Computed values

Task: estimate the r2SCAN meta-GGA result for TiCuAuZn (F-43m, #216).
Answer: net magnetization 0.0 μB/atom

Task: estimate the r2SCAN, from the optical spectrum result for Y2Cu2In (P4/mbm).
Answer: conduction-electron plasma energy 4.01 eV

Q: What does r2SCAN+rVV10 give for CsRbBr2 (Fm-3m)?
A: The E_f is -2.0 eV/atom.

Task: estimate the r2SCAN meta-GGA result for PtAs (P6_3/mmc, #194).
Answer: E_f -0.3 eV/atom

Task: estimate the r2SCAN, of the electrons alone result for TaNbO2I4 (Cm, #8).
Answer: birefringence δ 0.608 and refraction index 2.621

Q: What does r2SCAN meta-GGA give for Ti4CN3 (R-3m, #166)?
A: The calculated density is 5.29 g/cm3, the energy above the convex hull of competing phases is 11 meV/atom, the cohesive energy per atom is 6.81 eV/atom and the DOS at the Fermi level is 0.35 per eV per atom.

Task: estimate the r2SCAN meta-GGA result for AgSnP2Se6 (C2, #5).
Answer: ⟨ε2^inter⟩ (λ = 800–2500 nm) 1.2, mean absorption cross section per unit volume of a small sphere in water at wavelengths from 700 to 1350 nm 1.3 μm² per μm³ and mean absorption cross section per unit volume of a small sphere in water at wavelengths from 400 to 700 nm 6.9 μm² per μm³

Task: estimate the r2SCAN, averaged at 300 K result for NaSrYWO6 (F-43m, #216).
Answer: avg. mh* 2.34 m_0

Q: What does r2SCAN meta-GGA give for RbBe2F5 (P321)?
A: The calculated density is 2.84 g/cm3.

Task: estimate the r2SCAN+D3(BJ) result for the GdGaO3(001) surface (C2/m, #12) (film 17.3 angstroms in thickness).
Answer: highest spin magnetic moment among all atomic sites 6.859 Bohr magnetons

Measurements on Zr2Cu (I4/mmm) find a formation enthalpy of -32.85 kJ/mol (high-temperature calorimetry).
Task: estimate the r2SCAN meta-GGA result for MoSi2-type Zr2Cu.
Answer: E_f -0.1 eV/atom

Task: estimate the DFT (PBEsol) result for AlBAs2 (P-4m2, #115).
Answer: V/N 18 Å³/atom